Simulation summary

Task: estimate the r2SCAN+U result for MoO(OH) in R3m.
Answer: compression modulus 110 GPa

Q: What does r2SCAN+rVV10 give for LiReO2F4 in P-42_1m?
A: The average QTAIM atomic volume of Li is 2.9 Å^3, the average QTAIM atomic volume of Re is 8.8 Å^3, the average QTAIM atomic volume of O is 14.9 Å^3 and the average QTAIM atomic volume of F is 13.2 Å^3.

Q: What does r²SCAN give for La2NiPt in P2_1/m?
A: The average QTAIM atomic volume of La is 22.9 Å^3, the average QTAIM atomic volume of Ni is 21.7 Å^3 and the average QTAIM atomic volume of Pt is 28.9 Å^3.

Task: estimate the r2SCAN+U result for Sr3CoNbO7 in Cm.
Answer: formation energy per atom -2.81 eV atom⁻¹

Q: What does r²SCAN give for hole self-trapping in CdBeSe2 in Pna2_1 (remark: no self-trapped carrier was found)?
A: The trapping energy E_trap is 0.00 eV.

Task: estimate the r²SCAN result for Zr2MnFe3(11-26) surface in R-3m.
Answer: surface energy 2.41 J/m2

Q: What does r²SCAN give for CaMgYWO6 in Cm (remark: without LO-TO splitting)?
A: The highest-frequency Γ mode without LO–TO splitting is 774 cm⁻¹.

Q: What does r²SCAN give for Ca2Cu3O5 in Immm?
A: The density-of-states mass of conduction electrons is 4.7 mₑ, the effective DOS Nc (T = 300 K) is 2.6e+20 per cm³, the energy separation to the next conduction band of the same spin is 0.33 eV, the hole mass is 1.3 mₑ, the mh* (DOS) is 1.8 mₑ and the 300 K effective density of valence-band states NV is 6.3e+19 per cm³.

Task: estimate the r²SCAN result for ordered ZrIn0.8Al0.2 in P4/mmm.
Answer: redness minus yellowness (a* − b*) 2.3

Q: What does HSE06 give for AgIrS2 in P2_1/m?
A: The calculated direct gap Eg^dir is 2.10 eV, the calculated Eg^SOC is 1.82 eV and the calculated minimum direct band gap with spin-orbit coupling is 2.10 eV.

Task: estimate the HSE06+D3 result for rock salt SrSe.
Answer: ε_inf 4.75
Experimentally, SrSe (Fm-3m) has an electronic permittivity of 4.8 (rock-salt).

Task: estimate the GGA-PBEsol result for Mg2RhAl3 in R-3m.
Answer: compression modulus 97 GPa

Task: estimate the r2SCAN+rVV10 result for UP2S6 in P42/m.
Answer: formation energy per atom -0.81 eV atom⁻¹

Task: estimate the r²SCAN result for Sc2Co3Pt in P6_3/mmc.
Answer: imaginary part of the interband dielectric function at 3 eV 15 and imaginary part of the interband dielectric function at 5 eV 7.9

Task: estimate the r²SCAN result for AgGaCr4S8 in F-43m.
Answer: EFG tensor eigenvalue Vzz for Ag 0.25 ×10²¹ V/m², silver electric field gradient (EFG) asymmetry parameter 0.00, EFG tensor eigenvalue Vzz for Ga 0.23 ×10²¹ V/m², gallium electric field gradient (EFG) asymmetry parameter 0.00, magnitude of CQ(Ga) 0.943 MHz and highest Ga NQR frequency 0.472 MHz

Task: estimate the r²SCAN result for PrMg3Ni(010) surface in Cmmm (remark: on (010), next to Mg and Pr).
Answer: EFS(H2 dissociation, adjacent fragments, r²SCAN) -1.66 eV

Task: estimate the r2SCAN shifted to the HSE06 gap result for GaF3 in Cmcm.
Answer: long-wavelength refractive index 1.40, ε_inf 1.96, n(589 nm) 1.41, double refraction at long wavelengths 0.001, refractive-index anisotropy at 589 nm 0.001 and Abbe no. 99
Experimentally, GaF3 (R-3c) has a refractive index of 1.457 (at 589 nm, only one index listed).

Q: What does r²SCAN give for Y2CrAlC in P4/mmm?
A: The logarithmic volume derivative of the magnetic moment is 0.87 and the bulk modulus −V(∂P/∂V) is 92.4 GPa.

Task: estimate the r²SCAN result for ZrO(SO4) in C2/c.
Answer: average volume per atom 13.8 Å3/atom

Q: What does HSE06 give for NaAlSiS4 in Cmcm?
A: The calculated band gap Eg is 3.45 eV.

Q: What does HSE06 + spin-orbit coupling give for electrons in Sr3SnSe4 in P4/mmm?
A: The (PF/τ)_max (900 K, abs(S) ≥ 100 μV/K) is 26 ×10¹⁰ W/(m K² s).

Q: What does HSE06 give for TaNi2Ga in P4/mmm?
A: The calculated band gap Eg is 0.00 eV.

Q: What does r2SCAN+U give for double perovskite Sr2NiMoO6(100) surface in I4/m (terminated by O over O)?
A: The change in distance of the outermost O atoms from the slab midplane on relaxation is -0.17 angstrom.

Q: What does r2SCAN+rVV10 give for SnSe3 in P2_1/m?
A: The total DOS at the Fermi energy calculated with SOC is 0.15 per eV per atom.

Q: What does r²SCAN give for La2Sc2Sn2O in I4/mmm?
A: The site-projected magnetic moment of La is 0.19 Bohr magnetons, the site-projected magnetic moment of Sc is 0.14 Bohr magnetons and the site-projected magnetic moment of Sn is -0.04 Bohr magnetons.

Q: What does HSE06 give for Hf3Ni4Sb4 in I-42m?
A: The calculated direct gap Eg^dir is 1.29 eV, the calculated Eg^SOC is 0.84 eV and the calculated minimum direct band gap with spin-orbit coupling is 1.24 eV.

Q: What does GGA-PBEsol give for Hg7Se6Te in R3m (at 0.5 GPa) (remark: without LO-TO splitting)?
A: The highest-frequency Γ mode without LO–TO splitting is 178 cm⁻¹.

Q: What does r2SCAN+U give for Li2NiMn2O6 in Cmce?
A: The EFG tensor eigenvalue Vzz for Li is 0.132 ×10²¹ V/m², the lithium electric field gradient (EFG) asymmetry parameter is 0.29, the magnitude of CQ(Li) is 0.128 MHz, the highest Li NQR frequency is 0.065 MHz, the EFG tensor eigenvalue Vzz for Ni is -3.49 ×10²¹ V/m² and the nickel electric field gradient (EFG) asymmetry parameter is 0.18.

Q: What does r²SCAN give for ordered Mg0.5Zn0.5O in Pmc2_1 (at 600 K)?
A: The 100 × F_cubic/F_harmonic at classical thermal displacements is 29, the four-phonon scattering as a percentage of all scattering of heat-carrying phonons is 12 and the percentage of κ_lat carried by phonon coherences is 2.

Task: estimate the GGA-PBEsol result for NpCuPO in P4/nmm (+1.6% uniaxial strain along [001]).
Answer: average volume per atom 14.0 Å3/atom
Measurements on unstrained NpCuPO (P4/nmm) find a volume of 14.57 Å³/atom (100 K, diffraction).

Q: What does r²SCAN give for Ga2AlNP2 in I-4m2 (-1.5% uniaxial strain along [001]) (remark: without LO-TO splitting)?
A: The highest-frequency Γ mode without LO–TO splitting is 525 cm⁻¹.

Task: estimate the r²SCAN result for Tb5Tl3 in P6_3/mcm.
Answer: perceptual lightness L* 77, CIELAB red-green coordinate a* 0.00, color parameter b* 8 and C* 8